| Compound | Space group | Case | experimental value | Method | Remark | Result |
|---|---|---|---|---|---|---|
| BP doped to 10^18.5 cm⁻³ with beryllium and grown at 1100 °C with the anion chemical potential a fraction 1 of the way from the anion-poor to the anion-rich limit | - | - | - | r²SCAN | in holes, at the solubility limit | log10 of the doping limit per cm³ 18.01 |
| cooperite (platinum(II) sulfide) | - | under an applied pressure of 16 GPa | PtS (P42/mmc) at ambient pressure: volume 18.36 Å³/atom (diffraction) | PW91 | - | volume 17.2 Å³ per atom |
| C3GaY | No. 191 | - | - | r²SCAN | - | density 4.82 g/cm³; energy above competing phases 49 meV/atom; cohesive energy 6.27 eV/atom; states at Fermi level 0.14 per eV per atom |
| GdHTe | No. 187 | - | - | r²SCAN | - | formation energy -1.33 eV per atom |
| Ag7V2F9 | P1 | - | - | r²SCAN | - | largest atomic moment 1.47 μB; magnetisation 0.00 T; size of the spin polarisation at Fermi level 6 % |
| half-Heusler IrSnTi | - | - | - | r²SCAN | - | largest atomic moment 0.60 μB; magnetisation 0.19 T; size of the spin polarisation at Fermi level 71 %; lead of parallel spins over the best other order 30 meV per magnetic atom |
| In2GaAlO6 | P-6m2 | +1% biaxial strain in the (0001) plane | - | GGA-PBEsol | - | lattice constant a 3.326 Å; lattice constant c 11.87 Å; density 6.164 g/cm³; mean distance to the nearest neighbour 1.967 Å; shortest distance from In to its first shell of neighbours 2.190 Å; longest distance from In to its first shell of neighbours 2.191 Å |
| BiLaSr | No. 44 | - | - | SevenNet-0 (machine-learned potential) | - | formation energy -0.71 eV per atom |